{"formula": "Cs2RbKO4", "sg": "#25", "case": "temperature: 300", "xc": "PET-OMAD, anharmonic (SCPH), at 300 K (on a structure that the potential relaxed and DFT didn't)", "mean atomic volume at 300 K by SCPH with a machine-learned force field (MLFF) [Å³ per atom]": 23.77}
{"formula": "K3CoF6", "sg": "#225", "case": "temperature: 300", "xc": "PET-OMat, anharmonic (SCPH), at 300 K, on a structure that the potential relaxed and DFT didn't", "mean atomic volume at 300 K by SCPH with a machine-learned force field (MLFF) [Å³ per atom]": 17.11}
{"formula": "cubic CsGeI3", "sg": "Pm-3m", "case": "temperature: 300", "lab value": "CsGeI3 (R3m): volume 42.79 Å³/atom (293 K, diffraction)", "xc": "PET-MAD, anharmonic (SCPH), at 300 K (on a structure that the potential relaxed and DFT didn't)", "mean atomic volume at 300 K by SCPH with a machine-learned force field (MLFF) [Å³ per atom]": 44.09}